Simulation summary

## Al<sub>3</sub>AsS<sub>3</sub> in C222<sub>1</sub>, Ge<sub>As</sub>
the study of a defect (r2SCAN+rVV10, against HSE06's band edges, with one trapped carrier's self-interaction removed) results
E<sub>f</sub>(defect) at E<sub>F</sub> = (E<sub>V</sub> + E<sub>C</sub>)/2 for the most favorable chemical potentials: 1.15 eV

## Mn<sub>2</sub>Si(P<sub>2</sub>O<sub>7</sub>)<sub>2</sub> in C2/c
r2SCAN+U results
net magnetic moment μ: 0.00 Bohr magnetons per atom

## Mg<sub>2</sub>CdO<sub>3</sub> in Immm
r2SCAN0, of the electrons alone, at long wavelengths results
refractive index anisotropy (Δn): 0.049
index of refraction (n): 1.852

## BiMg<sub>2</sub>FeO<sub>6</sub> in R3
HSE06, on the structure from r2SCAN+U, of the electrons alone, at long wavelengths results
index of refraction calculated with HSE06: 2.183
birefringence at the HSE06 level: 0.003

## Nb<sub>4</sub>Ni<sub>2</sub>In<sub>5</sub> in P2/m
r²SCAN results
mean atomic volume: 18.3 A^3/atom

## Si<sub>3</sub>C<sub>2</sub> in Pnna
r²SCAN results
static relative permittivity ε<sub>r</sub> screening a point charge: 10.9

## Sc<sub>3</sub>AlO<sub>2</sub> in P6<sub>3</sub>/mmc
r²SCAN results
heat of formation: -2.22 eV per atom

## cubic BaTiO3 in Pm-3m
vdW-DF3-opt2 results
mean atomic volume: 12.7 A^3/atom
experimental value: volume 12.86 Å³/atom (diffraction)

## Ba<sub>3</sub>Fe<sub>2</sub>O<sub>5</sub>Br<sub>2</sub> in I2<sub>1</sub>3
r2SCAN+U results
spacing between the uppermost valence band and the next one of like spin: 0.00 eV

## CrB-type NiB
PBEsol+DMFT results
largest long-lived d-shell local moment in the paramagnetic state: 0.028 Bohr magnetons
largest instantaneous d-shell magnetic moment: 1.054 Bohr magnetons
mass enhancement m*/m: 1.164

## NiIn<sub>4</sub> in Im-3m
r²SCAN results
computed bandgap: 0.00 eV

## Y<sub>3</sub>Mg<sub>3</sub>PtGe<sub>2</sub> in P-62m
r²SCAN results
V<sub>zz</sub>(Y): -1.70 ×10²¹ V/m²
η of the EFG at Y: 1
V<sub>zz</sub>(Mg): 1.14 ×10²¹ V/m²
η of the EFG at Mg: 0.86
unsigned quadrupole coupling constant (QCC) of Mg: 5.50 MHz
max. NQR freq. (Mg): 1.49 MHz

## melt-quenched amorphous Ge<sub>14</sub>As<sub>8</sub>Se<sub>78</sub> (at.%)
r2SCAN with HSE06's shift results
remark: a learned potential made the glass
refractive index n at λ = 1550 nm: 2.563

## BaGeSe<sub>3</sub> in Cmce, at T = 300 K
r2SCAN+rVV10 results
lattice thermal conductivity (κ<sub>l</sub>) along [100]: 0.76 W/(m·K)
lattice thermal conductivity along [010]: 0.60 W/(m·K)
lattice part of the thermal conductivity along c: 0.60 W/(m·K)

## K<sub>8</sub>HBr<sub>3</sub>Cl<sub>4</sub> in R-3m
r2SCAN+rVV10 results
average atomic basin volume of potassium from Bader analysis: 22.1 Å3
average atomic basin volume of hydrogen from Bader analysis: 29.1 Å3
average atomic basin volume of bromine from Bader analysis: 45.9 Å3
average atomic basin volume of chlorine from Bader analysis: 40.0 Å3

## LaRhPdP in Cmcm
r²SCAN results
mean atomic volume: 18.9 A^3/atom

## MnAl in I41/amd
r²SCAN results
volume-normalized absorption cross section of a small nanosphere in water (400–700 nm): 17 μm²/μm³
volume-normalized absorption cross section of a small nanosphere in water (700–1350 nm): 5.5 μm²/μm³

## ScSb<sub>3</sub>O<sub>6</sub>(PO<sub>4</sub>)<sub>2</sub> in R-3m
r2SCAN+rVV10 results
crystal density: 4.46 g cm⁻³
energy relative to competing phases: 12 meV per atom
atomisation energy per atom: 5.15 eV per atom

## YMgSeS in Pmmn, NM calculation
r²SCAN results
crystal density: 4.48 g cm⁻³
atomisation energy per atom: 4.61 eV per atom
electronic DOS g(E<sub>F</sub>): 0.28 per eV per atom

## Cd<sub>3</sub>BeSe<sub>4</sub> in P-43m, Va<sub>Se</sub>
r2SCAN+rVV10 with HSE06 band edges results
transition level (2+/0) above E<sub>v</sub>: 0.74 eV
transition level (2+/0) below E<sub>c</sub>: 1.38 eV

## Ni2Si(P2O7)2 in C2/c
r2SCAN+U results
high-frequency edge of the phonon DOS: 1313 cm⁻¹
highest LO phonon frequency at Γ: 1313 cm⁻¹
first moment of the normalized phonon density of states: 534 cm⁻¹
Debye temperature from the mean phonon frequency: 1024 K
maximum phonon gap: 164 cm⁻¹
energy of zero-point lattice vibrations: 99.3 meV per atom

## La<sub>2</sub>ZnPdO<sub>6</sub> in P2<sub>1</sub>/c, Va<sub>O</sub>, site multiplicity 4, Wyckoff letter e, coordinates 0.34 0.21 0.05
DD-RSH-CAM results
remark: further charges may be stable
double donor level (2+/1+) above E<sub>v</sub>: 1.02 eV
double donor level (2+/1+) below E<sub>c</sub>: 2.65 eV
donor level (1+/0) above E<sub>v</sub>: 1.93 eV
donor level (1+/0) below E<sub>c</sub>: 1.73 eV

## MnIn<sub>5</sub> in I4/mcm
r²SCAN results
DOS at the Fermi level: 0.47 per eV per atom

## NaCePu<sub>2</sub>Se<sub>4</sub> in P2/m
r2SCAN+rVV10 results
4p-projected electron count per Se site in the occupied bands: 4.5
E<sub>F</sub>-referenced center of mass of the occupied Se 4p partial DOS: -3.89 eV

## CoIrSi<sub>4</sub> in P4/mmm, Va<sub>Ir</sub>[0], 24-atom supercell, elemental reference states
r²SCAN results
defect formation energy: 3.27 eV

## Ca<sub>3</sub>AuAl<sub>3</sub> in C2/m
r²SCAN results
unscreened free-carrier plasma energy ħω_p: 3.29 eV
smallest principal Drude plasma energy ħω_p: 2.49 eV
lowest plasmon energy ħω_pl: 11.84 eV
localized surface plasmon resonance quality factor −ε<sub>1</sub>/ε<sub>2</sub> at 633 nm: 0.52
solar absorptance of an opaque sample: 39 %
T<sub>vis</sub> of a 10 nm film: 35 %

## Mn<sub>3</sub>Al<sub>5</sub> in Cmmm, biaxially strained by +0.75% in the (001) plane
PET-OMat-S (machine-learned potential) results
mean atomic volume: 13.9 A^3/atom

## RhIrAl<sub>2</sub> in Fm-3m
r²SCAN results
C<sub>44</sub>: 132.2 GPa
ν (Hill average): 0.302
isotropic aggregate V<sub>P</sub>: 5.884 km s⁻¹
v<sub>t</sub> (polycrystal): 3.133 km s⁻¹
elastic-constant Debye temperature T<sub>D</sub>: 439.6 K

## MgHgO2 in R-3m
PBEsol results
remark: without LO-TO splitting
highest optical phonon frequency at Γ: 665 cm⁻¹

## Nb8Ir in I4/mmm
PET-OMAD-S (machine-learned potential) results
Voigt–Reuss–Hill shear modulus: 47.38 GPa
Young's modulus E in the Hill approximation: 130.1 GPa
C<sub>11</sub>: 257.9 GPa
C<sub>12</sub>: 123.0 GPa
C<sub>13</sub>: 134.6 GPa
C<sub>33</sub>: 238.4 GPa

## CrNiP in Pnma
r²SCAN results
DOS at the Fermi level: 0.15 per eV per atom

## Li4HfVO6 in C2
HSE06 results
computed bandgap: 3.07 eV